{"compound": "AuSn2", "space_group": "C2/c, No. 15", "method": "r2SCAN meta-GGA", "average volume per atom [A^3/atom]": 23.9, "experiment": "AuSn2 (Pbca): volume = 23.72 Å³/atom (diffraction)"}